Simulation summary

- Th5SiBi3 (P63/mcm): PBEsol, at 300 K with vibrations mean atomic volume at T = 300 K from the PBEsol functional with lattice vibrations 28.74 Å3/atom
- WHfSi (#107): revPBE DOS within ~0.2 eV of E_F 0.441 states/eV per atom, mean Fermi speed 4.129 10⁵ m/s
- CsFe₂Sb₂O₇ (#1): r2SCAN+U crystallographic density D_x 4.73 g/cm^3, energy relative to competing phases 92 meV atom⁻¹
- Mn₂Pb₁₅Se₃ (#166): r2SCAN+rVV10 (remark: the magnetic order is undecided) largest atomic magnetic moment 3.98 μ_B, volume magnetization μ_0M 0.00 T, absolute spin polarisation at the Fermi level 0.0 %, energy change from FM to the most stable non-FM ordering -3 meV per magnetic atom
- ErTiGe (#129): PBE (remark: 4f moments left out) magnetic moment 0.05 Bohr magnetons per atom [observed: saturation moment per atom = 2.767 μB (polycrystal, in a saturating field, 2 K, magnetisation isotherm up to 7 T)]
- (P, O)-codoped MoS₂ (10^18.5 and 10^16.6 cm⁻³, respectively) grown at 1100 °C with anion share 1 under a hydrogen partial pressure of 10^−4 bar and post-annealed at 600 °C: r2SCAN (remark: hydrogen from H2 or its compound with the anion, whichever gives it the lower chemical potential) log10 of the free hole concentration p in cm⁻³ 17.95, acceptor level measured from the valence-band edge 0.109 eV, decimal logarithm of the compensation charge density in cm⁻³ 15.24, supersaturation Δμ 1.11 eV
- SrPt₃Be₂ (#191): r2SCAN ρ(300 K) for 8 nm × 8 nm wire from r2SCAN 6.8 μΩ·cm
- BeFeF₅ (#15): r2SCAN+U volume 12.8 Å3/atom
- SnBr2 (C2/m): r2SCAN+rVV10 formation energy per atom -0.82 eV atom⁻¹ [observed: SnBr2 (Pnma): formation enthalpy = -259 kJ/mol, or -0.896 eV/atom]
- Ca2Zn2I (P63/mmc): r2SCAN+rVV10 spin polarization of the current (negative for minority spin) 0.0 %, rms electron velocity at the Fermi level 5.49 10⁵ m/s, smallest unscreened plasma frequency for any polarisation direction 0.71 eV, ρ × λ 23.6 10⁻¹⁶ Ω m², product of bulk resistivity and mean free path along the most favourable axis 16.2 10⁻¹⁶ Ω m², resistivity scaling figure of merit ρ_0 × λ (worst axis) 262.3 10⁻¹⁶ Ω m²
- Rb₂PdS₂ (#71): optB86b-vdW formation energy per atom -0.99 eV atom⁻¹
- ScAgH (#129): r2SCAN intrinsic resistivity at 300 K 14.2 μΩ·cm
- TaNbC2 (P-3m1): r2SCAN (remark: without LO-TO splitting) highest phonon wavenumber at q = 0 (without LO–TO splitting) 619 cm-1
- InMo (Pm-3m): r2SCAN volume 17.8 Å3/atom
- antifluorite Rb₂S (#225), at 2 GPa: PBEsol frequency of the lowest Γ-point optical mode (negative values denote imaginary frequencies) 93.16 cm-1, mean clamped-ion dielectric constant 3.337, directionally averaged long-wavelength refractive index 1.827, extraordinary minus ordinary refractive index 0.000
- RbNaTa₂O₆ (#160): LDA theoretical energy band gap 2.23 eV
- HfSnS₄ (#119): r2SCAN theoretical energy band gap 1.14 eV
- C15 Laves phase BaPd2 (Fd-3m): LDA (VWN) DOS within ~0.2 eV of E_F 0.258 states/eV per atom
- BaSc2Cu3 (I4/mmm), (001) surface: r2SCAN surface energy σ 0.24 J/m²
- Tl₂VO₂F₃ (#8): r2SCAN energy relative to competing phases 25 meV atom⁻¹
- rosiaite-type MnSb₂O₆, double counting: following, kelvin: 600: PBEsol+DMFT at 600 K DMFT magnetic-ion character of the band-edge states (lesser of the two edge values, 0 if there is no gap or a broad band defines it) 0.0 %, DMFT average long-lived local moment per Mn atom 4.9 μ_B
- Zn4SCl6 (F-43m): r2SCAN+rVV10 magnetic moment 0.00 Bohr magnetons per atom
- Ba₂PtCuP₂ (#187): r2SCAN+rVV10 magnetic moment 0.00 Bohr magnetons per atom
- SnBrF (#129): r2SCAN formation energy per atom -1.58 eV atom⁻¹